Simulation summary

1. Ba4Ga4SnSe12 (P-421c): r2SCAN+rVV10 energy above hull 0.0 meV/atom, cohesive energy 4.11 eV/atom, density 5.20 g/cm³, formation energy with spin-orbit coupling -1.393 eV/atom; vs expt.: density = 5.221 g/cm³ (tetragonal, X-ray density)
2. Cs2Ni(SO4)2·6H2O (P21/c): r2SCAN+U energy above hull 0.0 meV/atom, density 2.90 g/cm³
3. As2 Ba1 Ga2 O7 (R32): r2SCAN mean Bader charge (Ba) 1.71 e, mean Bader charge (Ga) 1.96 e, mean Bader charge (As) 1.76 e, mean Bader charge (O) -1.31 e
4. Bi1 F4 Li1 (I4<sub>1</sub>/a): r2SCAN net moment 0.00 μB/atom
5. B4 Ba2 O11 Sc2 (C2/c): r2SCAN volume 12.3 Å³/atom; vs expt.: volume = 12.30 Å³/atom (diffraction)
6. Rb2NaAgSe2 (Ibam): r2SCAN+rVV10 shifted to the HSE06 gap refractive index at long wavelengths 2.13, electronic permittivity 4.54, refractive index at 589 nm 2.32, birefringence at long wavelengths 0.016, birefringence at 589 nm 0.057, onset of direct absorption at 1 per μm 2.25 eV
7. Ca1 La1 Zn4 (Imm2): PET-OMat-S (machine-learned potential) lowest optical phonon at the zone centre (negative if imaginary) 75.45 cm⁻¹
8. Cu1 In1 Mg1 Te3 (Cm): MACE-MPA-0 (machine-learned potential) energy of formation -0.48 eV/atom
9. Mg3 S2 Se1 (Immm), T/K = 600: r2SCAN median free path (heat carriers) 17 nm, median speed (heat carriers) 3.7 km/s, median lifetime (heat carriers) 4.2 ps
10. MnAuAl2 (P4/mmm): r2SCAN interband ε2 (0.5 eV) 65, interband ε2 (0.75 eV) 58, interband ε2 (1 eV) 52, interband ε2 (1.25 eV) 39, interband ε2 (1.5 eV) 29, interband ε2 (2 eV) 24
11. amorphous Hf31Ta26Sr23Si20 oxide: r2SCAN with HSE06's shift (remark: a learned potential made the glass) calculated Tauc gap 5.256 eV, refractive index at 633 nm 1.867
12. Al3 Au1 Ca3 Ge2 (P31m), aluminum-site zinc, 1 out of 9: PET-MAD-S 1.6 (machine-learned potential) substitution energy 0.09 eV